Calculated properties

With r²SCAN, we obtain for SnTiGeO6 [P-31c] a ΔE_f of -2.27 eV/atom.
Calculations on AuK5O2Se [P4/mmm] with HSE06 yield a ΔE_f of -1.09 eV/atom.
Calculations on C6H12F6N2OSi [P2_1] with r²SCAN+rVV10 yield a ΔE_f of -1.10 eV/atom.
Calculations on a random alloy of CdSn0.233Si0.767P2 [I-42d] with r²SCAN+rVV10 yield a ΔE_f of -0.24 eV/atom.
With optPBE-vdW, we obtain for CuPdBa2 [R3m] a ΔE_f of -0.38 eV/atom.
Calculations on ZnFeMn2 [P4mm] with r²SCAN yield a ΔE_f of 0.01 eV/atom.
Calculations on Ca2PtAl4Ge2 [I4/mmm] with r²SCAN yield a ΔE_f of -0.76 eV/atom.
Calculations on InIr5Y2B2 [P4/mbm] with r²SCAN yield a ΔE_f of -0.76 eV/atom.
Calculations on CuPt7 [Fm-3m] with HSE06 yield a ΔE_f of -0.12 eV/atom.
Calculations on defect chalcopyrite Ga2CoS4 with r²SCAN+rVV10 yield a ΔE_f of -0.74 eV/atom.
With r²SCAN+U, we obtain for WSrNa2F8 [Pmmm] a ΔE_f of -3.20 eV/atom.
Calculations on YK2F5 [Pnma] with r²SCAN yield a ΔE_f of -3.77 eV/atom.
With r²SCAN, we obtain for Ta48Ge15S [P1] a ΔE_f of -0.34 eV/atom.
Calculations on Ti3In [Pm-3m] with HSE06 (remark: doubtful: it includes the strain energy of another functional's geometry) yield a ΔE_f of -0.11 eV/atom.
With r²SCAN, we obtain for Al4IrNiY2 [Amm2] a ΔE_f of -0.80 eV/atom.
Calculations on Ir3RhSi4 [Pm] with r²SCAN yield a ΔE_f of -0.77 eV/atom.
Calculations on Cd6S5Se [C2/m] with r²SCAN+SOC yield a ΔE_f of -0.73 eV/atom.
With r²SCAN, we obtain for In8AgLi2 [P4/mmm] a ΔE_f of -0.15 eV/atom.
Calculations on FeZrHf [C2/m] with r²SCAN yield a ΔE_f of 0.02 eV/atom.
When InAgTe2 (I-42d) is measured, the formation enthalpy is -123 kJ/mol. Calculations on InAgTe2 [P2_1] with MACE-MPA-0 (machine-learned potential) yield a ΔE_f of -0.29 eV/atom.
When RhSc (Pm-3m) is measured, the formation enthalpy is -189 kJ/mol, or -0.979 eV/atom. With r²SCAN0, we obtain for CsCl-type RhSc a ΔE_f of -1.33 eV/atom.
With r²SCAN, we obtain for Tc2Pu2Ge2C [C2/m] a ΔE_f of -0.50 eV/atom.
With optB88-vdW, we obtain for KBiS2 [R3m] a ΔE_f of -1.05 eV/atom.
With LDA, we obtain for Na2KAs [Fm-3m] a ΔE_f of -0.42 eV/atom.